Simulation summary

Within r2SCAN, CaMg₂WN₄ in Pmn2₁, No. 31 is found to have a heat of formation of -1.14 eV atom⁻¹.
Within r2SCAN+rVV10, Ti(SeO₃)₂ in P2₁/c, No. 14 is found to have a heat of formation of -1.66 eV atom⁻¹.
Within r2SCAN, SrPt4Ge12 in Im-3 is found to have a heat of formation of -0.35 eV atom⁻¹.
orthorhombic heptachromium tricarbide was studied in r2SCAN+D4, where its heat of formation equals 0.04 eV atom⁻¹. Experimentally, it has a formation enthalpy of -149.2 kJ/mol (298 K, adiabatic oxygen combustion calorimetry).
Within r2SCAN, FeCoGaGe in F-43m, No. 216 is found to have a heat of formation of 0.05 eV atom⁻¹.
Within PBEsol, B4AsSb3 in I-42m is found to have a heat of formation of 0.30 eV atom⁻¹.
B3 magnesium selenide was studied in HSE06, where its heat of formation equals -1.41 eV atom⁻¹. In the lab, MgSe (phase not stated) shows a formation enthalpy of -272.9 kJ/mol, or -1.414 eV/atom.
Within r2SCAN+rVV10, C₄H₂N₄S₄ in C2/c, No. 15 is found to have a heat of formation of 0.27 eV atom⁻¹.
ZrTi5AlAs2 in Amm2 was studied in PBEsol, where its heat of formation equals -0.62 eV atom⁻¹.
Within r2SCAN, ScFe₄Ge₆ in Fmm2, No. 42 is found to have a heat of formation of -0.08 eV atom⁻¹.
ScY₂Ga₂N₅ in R3m, No. 160 was studied in MACE-MPA-0 (machine-learned potential), where its heat of formation equals -0.99 eV atom⁻¹.
Within PBEsol, tristrontium dinitride in C2/m, No. 12 is found to have a heat of formation of -0.57 eV atom⁻¹. Experimentally, Sr3N2 (phase not stated) has a formation enthalpy of -93.5 kcal/mol, or -0.811 eV/atom (298 K).
Within r2SCAN+rVV10, P4S6 in F-43m is found to have a heat of formation of -0.12 eV atom⁻¹. In the lab, P2S3 (phase not stated) shows a formation enthalpy of -19.2 kcal/mol, or -0.167 eV/atom (298 K).
Within r2SCAN, CaPtAgAl₅ in Imm2, No. 44 is found to have a heat of formation of -0.53 eV atom⁻¹.
Within r2SCAN+U, CeU2O6 in P-3m1 is found to have a heat of formation of -3.73 eV atom⁻¹.
Within PET-OMAD-S (machine-learned potential), Mg₄Ru₂CuAg in P4/mmm, No. 123 (1 + 1 superlattice) is found to have a heat of formation of 0.00 eV atom⁻¹.
HfPd4Zn5 in P4/mmm was studied in r2SCAN+SOC (remark: doubtful: it includes the strain energy of another functional's geometry), where its heat of formation equals -0.50 eV atom⁻¹.
Within MACE-MPA-0+D3(BJ) (machine-learned potential), SnGe2Se6 in C2/c is found to have a heat of formation of -0.26 eV atom⁻¹.
C₁₀H₁₃ClN₂O₄ in P2₁, No. 4 was studied in r2SCAN+rVV10, where its heat of formation equals -0.30 eV atom⁻¹.
Within r2SCAN, RbAgMoO₄ in P2₁/m, No. 11 is found to have a heat of formation of -1.76 eV atom⁻¹.
Mg8NiZn2 in C2/m was studied in r2SCAN, where its heat of formation equals -0.04 eV atom⁻¹.
In₄GaSb₅ in R3m, No. 160 was studied in revTPSS (remark: doubtful: it includes the strain energy of another functional's geometry), where its heat of formation equals -0.03 eV atom⁻¹.
Ni4IrPt4 in I4/mmm was studied in r2SCAN, where its heat of formation equals -0.06 eV atom⁻¹.
Within SevenNet-0+D3(BJ) (machine-learned potential), LaGaOSe₂ in Aem2, No. 39 is found to have a heat of formation of -1.89 eV atom⁻¹.
Na₂GaI₃ in C2/m, No. 12 (C2/m order) was studied in r2SCAN, where its heat of formation equals -1.20 eV atom⁻¹.
MgCd₃O₄ in Pmmm, No. 47 was studied in r2SCAN, where its heat of formation equals -1.62 eV atom⁻¹.
Within r2SCAN+rVV10, IBr₄ in P1, No. 1 is found to have a heat of formation of -0.01 eV atom⁻¹.
NbSn₂Te₆ in C2/m, No. 12 was studied in TM (remark: doubtful: it includes the strain energy of another functional's geometry), where its heat of formation equals -0.25 eV atom⁻¹.
Within r2SCAN, CaLa₂Cu in P4/mmm, No. 123 is found to have a heat of formation of -0.03 eV atom⁻¹.
BaSrAs₂ in Cm, No. 8 was studied in r2SCAN+rVV10, where its heat of formation equals -1.21 eV atom⁻¹.
Fr2Ag3Au3S4 in P-1 was studied in PET-MAD-S 1.6 (machine-learned potential) (remark: doubtful: it relaxed to a cell whose proportions differ from the given one's by over 8%), where its heat of formation equals -0.54 eV atom⁻¹.
BaCa₂LaNi in P4/mmm, No. 123 was studied in r2SCAN, where its heat of formation equals -0.06 eV atom⁻¹.